Calculated properties

At the r2SCAN+rVV10 shifted to the HSE06 gap level, FrKTe5 (Cm) shows a theoretical absorption threshold measured from the band-gap energy of 0.33 eV, an E_onset (direct absorption, α = 10/μm) of 1.36 eV and a limiting efficiency of a 0.5-micrometre-thick solar cell based on the direct absorption spectrum of 22.2 %.
According to HSE12s, Ta2V3 (Fmmm) (at p = 12 GPa) has a softest optical mode frequency at q = 0 (negative if unstable) of 43.12 cm^-1.
According to DFT (r2SCAN), LaZrGa (P4/nmm) has a theoretical electronic band gap of 0.00 eV.
According to r2SCAN+rVV10, TlTaH2Cl8 (P-1) has an energy above the ground-state hull of 28 meV atom⁻¹, an atomisation energy per atom of 3.40 eV/atom, a volumetric mass density of 3.70 g/cm³ and a ΔE_f with SOC of -1.230 eV/atom.
At the DFT (r2SCAN) level, BaIr2GeP (I4mm) shows a density of states at the Fermi level of 0.36 per eV per atom.
At the DFT (r2SCAN) level, CsZnScF6 (Imma) shows an electron effective mass of 4.00 mₑ.
At the DFT (r2SCAN) level, BaGe2P2 (P42mc) (at 600 K) shows a third-order force as a percentage of the second-order force for classical thermal displacements of 26, a percentage of the inverse lifetime of heat-carrying phonons due to four-phonon collisions of 15 and a coherences' conductivity κ_C as a percentage of total lattice thermal conductivity of 16.
According to DFT (r2SCAN), CsH5I2O6F4 (P21/c) has an electron effective mass of 1.20 mₑ.
At the r2SCAN+rVV10 level, Ba6Au2Ga (Fmmm) shows a volume dependence of the magnetic moment, ∂ln m/∂ln V of 5.22 and a bulk modulus B of 18.7 GPa.
At the r2SCAN+rVV10 level, Y6Sb2Te3S (C2/m) shows a mean Bader basin volume V_Bader of Y of 16.9 Å^3, a mean Bader basin volume V_Bader of Sb of 40.5 Å^3, a mean Bader basin volume V_Bader of Te of 40.9 Å^3 and a mean Bader basin volume V_Bader of S of 29.4 Å^3.
At the SevenNet-l3i5 (machine-learned potential) level, Ba3SrNb2O9 (P63/mmc) ((0001) biaxial strain, ε = +3%) shows a volume of 17.9 A^3/atom. Experiment gives unstrained Ba3SrNb2O9 (P63/mmc) a volume of 16.33 Å³/atom (diffraction).
At the r2SCAN+rVV10 level, C20H5F5 (P-1) shows an average net Bader charge per C atom of 0.15 e and an average net Bader charge per F atom of -0.67 e.
According to hybrid DFT (HSE06), Y3Mg2Sb3O14 (R-3m) has a theoretical smallest valence-to-conduction band separation at the same k-point of 4.89 eV, a theoretical SOC-corrected band gap of 4.88 eV and a theoretical SOC-corrected minimum direct gap of 4.88 eV.
At the DFT (r2SCAN) level, Hf3ZrO8 (P1) shows a max. EO coefficient r_ij of 7.11 pm/V, a maximum n³r of 72.4 pm/V and a maximum n³r/ε with ε along the applied field of 3.11 pm/V.
According to r2SCAN+rVV10, the hexagonal WN(0001)/α-Ga(001) interface has a work of interfacial separation of 3.81 J m⁻², a shortest film–substrate distance of 2.61 Å and a work function of the film minus that of the substrate of 1.03 eV.
At the v2-sregTM level, Ga5N2P2As (C2) (Imm2 order) shows a theoretical electronic band gap of 0.71 eV.
According to DFT (r2SCAN), NbV5W6 (Immm) has a Fermi-level DOS projected onto Nb 4d orbitals (per eV per Nb atom) of 0.44, a Fermi-level DOS projected onto V 3d orbitals (per eV per V atom) of 0.82 and a Fermi-level DOS projected onto W 5d orbitals (per eV per W atom) of 0.59.
At the r2SCAN+rVV10 level, SrCaIrAl (R3m) shows a bare intraband plasma frequency ħω_p of 3.38 eV, an unscreened plasma energy (minimum over polarisation directions) of 3.17 eV, a lowest volume plasmon energy E_p of 8.52 eV, a percentage of solar radiation absorbed by an opaque slab of 42 %, a light transmittance τ_v of a 10 nm layer of 35 % and an energy width ΔE of the hyperbolic window of 0.00 eV.
At the r2SCAN+U level, CsUF6 (R-3) shows a vibrational free energy F_vib at T = 50 K of 38 meV atom⁻¹, a vibrational free energy F_vib at T = 100 K of 32 meV atom⁻¹, a vibrational free energy F_vib at T = 200 K of 9 meV atom⁻¹, a vibrational free energy F_vib at T = 298 K of -23 meV atom⁻¹, a vibrational free energy F_vib at T = 600 K of -163 meV atom⁻¹ and a vibrational free energy F_vib at T = 1000 K of -408 meV atom⁻¹.
According to hybrid DFT (HSE06), Rb4Zn7As7 (Cmcm) has a theoretical electronic band gap of 0.00 eV.
According to DFT (r2SCAN), the (10-14) surface of RbYbO2 (R-3m) (ending in O over RbYb) has a specific surface energy of 0.56 J m⁻².
At the r2SCAN shifted to the HSE06 gap + SOC level, NaPbF3 (R3c) shows a long-wavelength index of refraction of 1.68, an ion-clamped dielectric constant of 2.84, an index of refraction n for 589 nm light of 1.72, a long-wavelength Δn of 0.002, a double refraction for 589 nm light of 0.002 and an Abbe's number of 30.
According to r2SCAN with HSE06 band edges, N(O) in YBiO3 (R3c) (remark: further charges may be stable) has a (+3/+1) defect level above the top of the valence band of 1.09 eV, a (+3/+1) defect level below the bottom of the conduction band of 3.21 eV, a (+1/0) defect level above the top of the valence band of 1.27 eV, a (+1/0) defect level below the bottom of the conduction band of 3.03 eV, a (0/-1) defect level above the top of the valence band of 1.30 eV and a (0/-1) defect level below the bottom of the conduction band of 3.00 eV.
According to DFT (r2SCAN), BaAlH5 (Pna21) has a phonon cutoff frequency of 1750 cm^-1, a highest zone-centre LO frequency of 1750 cm^-1, a ⟨ω_ph⟩ of 771 cm^-1, a Debye temp. (from avg. phonon frequency) of 1479 K, a largest frequency gap in the phonon band structure of 243 cm^-1 and a phonon zero-point energy E_ZP of 143.4 meV atom⁻¹.
According to DFT (r2SCAN), K2Mo2O7 (C2/m) has an energy above the ground-state hull of 32 meV atom⁻¹, an atomisation energy per atom of 5.20 eV/atom and a volumetric mass density of 2.86 g/cm³.
At the DFT (r2SCAN) level, Er2CuGe4O12 (P-1) (remark: 4f moments left out; the magnetic order is undecided) shows a net magnetic moment μ of 0.00 μB per atom.
At the r2SCAN+rVV10 level, C14H18N12NiO8 (P-1) shows a 2p-projected electron count per N site in the occupied bands of 3.1, an occupied N 2p band center relative to the valence band maximum of -4.86 eV, a 1s-projected electron count per H site in the occupied bands of 0.5 and an occupied H 1s band center relative to the valence band maximum of -6.75 eV.
At the r2SCAN+rVV10 level, ZnIn2Te3S (P1) (remark: without LO-TO splitting) shows a highest phonon wavenumber at q = 0 (without LO–TO splitting) of 288 cm^-1.
According to hybrid DFT (HSE06), LiFeGe2O6 (C2/c) has a theoretical electronic band gap of 4.00 eV.
At the r2SCAN+rVV10 level, Cs8H3Br4Cl (R-3m) shows a 3p-projected electron count per Cl site in the occupied bands of 5.8 and an occupied Cl 3p band center relative to the valence band maximum of -2.64 eV.
At the DFT (r2SCAN) level, SrYPb4 (I-4m2) shows a volumetric mass density of 8.338 g/cm³, an average nearest-neighbor distance of 3.153 Å, a lattice parameter a of 4.435 Å, a c lattice constant of 20.36 Å and a mean bond length between the Pb site and its 3 nearest neighbours of 3.020 Å.
At the r2SCAN + SOC level, Mn3Ni3As2P (P-62m) shows a μ_orb of Ni (spins ∥ a) of 0.008 μB.